DFT results

Rb₂TlYF₆ (P2₁/c) was studied in DFT-r2SCAN, where its atomic volume equals 20.7 Å3/atom.

Within DFT-r2SCAN, ZnAl₂Se₂S₂ (C2) is found to have an atomic volume of 22.5 Å3/atom.

Within vdW-DF3-opt2, WOCl₄ (I4) is found to have an atomic volume of 22.8 Å3/atom. As measured, WOCl4 (I4) has a volume of 23.94 Å³/atom (diffraction).

Within MACE-MPA-0 (machine-learned potential), Co2Ni3 (C2/m) is found to have an atomic volume of 11.0 Å3/atom.

Sc₂Cr₄Ga₃C₃ (C2/c) was studied in DFT-r2SCAN, where its atomic volume equals 12.6 Å3/atom.

Within r²SCAN+rVV10, MgTiCl₆ (P-31m) is found to have an atomic volume of 24.8 Å3/atom.

Within rVV10, Pb₂GeSSe₅ (P3m1) is found to have an atomic volume of 25.4 Å3/atom.

Ca₂Pd₅Cu₂Ge (P4/mbm) was studied in DFT-r2SCAN, where its atomic volume equals 16.6 Å3/atom.